First-principles data

K2TiF6 (space group P-3m1); HSE; computed minimum vertical gap between the valence and conduction bands 7.14 eV
TlCl (thallous chloride) (space group Fm-3m); r2SCANh; computed minimum vertical gap between the valence and conduction bands 3.24 eV; theoretical density 5.95 g/cm³; vs measured: density 6.37 g/cm³ (NaCl structure); TlCl (CsCl structure, Pm-3m): smallest direct gap 3.41 eV (4.2 K, X6+ to X6-)
Cs2BiClF4 (space group Amm2); HSE; computed minimum vertical gap between the valence and conduction bands 5.01 eV
GeO2 (germanium oxide) (space group I-4m2); HSE; computed minimum vertical gap between the valence and conduction bands 5.75 eV; vs measured: GeO2 (rutile, P42/mnm): band gap 4.68 eV
K2LuScS4 (space group P-3m1); HSE; computed minimum vertical gap between the valence and conduction bands 3.74 eV; theoretical density 3.69 g/cm³; energy relative to competing phases 10 meV per atom
LiBeN (space group Pnma); HSE; computed minimum vertical gap between the valence and conduction bands 4.11 eV; theoretical density 2.43 g/cm³; energy relative to competing phases 88 meV per atom
PbSnO3 (space group R3c); HSE; computed minimum vertical gap between the valence and conduction bands 3.62 eV; vs measured: PbSnO3 (Fd-3m): band gap 2.8 eV (powder, UV-vis diffuse reflectance)
MgPd3S6 (space group C2/m); HSE; computed minimum vertical gap between the valence and conduction bands 1.23 eV
NaNiFeO3 (space group P21/m); r2SCAN+U; computed minimum vertical gap between the valence and conduction bands 2.38 eV
LiYSe2 (space group Cm); HSE; computed minimum vertical gap between the valence and conduction bands 1.73 eV
RbNaTe (space group P4/nmm); HSE; computed minimum vertical gap between the valence and conduction bands 2.85 eV
Ba3B2S6 (space group R-3c); HSE; computed minimum vertical gap between the valence and conduction bands 3.98 eV